| composition | volume of the unit cell [Å³], lab-measured |
|---|---|
| Ba3Zn5In2O11 (F-43m, 168 atoms per cell, diffraction) | 2380 |
| C10H14CoN8O2 (P-1, Z = 1, 150 K, diffraction) | 367 |